Formula  Space group  Case  Method  Result  expt.
phosphorus substituted for nitrogen at the interface of In0.25Ga0.75N grown on GaN(0001)  -  2.85×10¹⁴/cm²  DFT-r2SCAN  dopant energy on the N sublattice deep inside GaN, relative to the primary interface site 0.39 eV; substitutional impurity energy on the nitrogen site in the sixth atomic plane of GaN, referenced to the principal interface site 0.39 eV; impurity energy on the N sublattice in the fourth atomic plane of GaN, referenced to the principal interfacial site 0.37 eV; E(N site, 2nd GaN atomic layer) − E(main interface site) 0.29 eV; impurity energy on the N sublattice in the first atomic plane of In0.25Ga0.75N, referenced to the principal interfacial site 0.00 eV; dopant energy on the N sublattice deep inside In0.25Ga0.75N, relative to the primary interface site 0.16 eV  -
WO3  P21/c  interstitial Zn  the study of a defect (r2SCAN, against HSE06's band edges)  defect formation energy at mid-gap under the most favorable growth conditions -1.67 eV; formation energy of the interstitial with the Fermi level at midgap, referenced to the pure element -2.97 eV  -
1T-platinum disulphide  P-3m1  -  r2SCAN+D3(BJ)  V/N 18 Å³ per atom  volume 18.26 Å³/atom (diffraction)
Ba3Zn3AsP2H3  R3  -  DFT (LDA)  effective mass of electrons 0.20 m0  -